DFT results

an estimate of Ce³⁺'s light (PBEsol ΔSCF and a learned potential's force constants) gives monoclinic lanthanum borate (C2/c, no. 15) a Ce(III) luminescence Stokes shift (est.) of 0.13 eV and an estimated FWHM of each of the two Ce³⁺ emission bands at room temperature of 154 meV.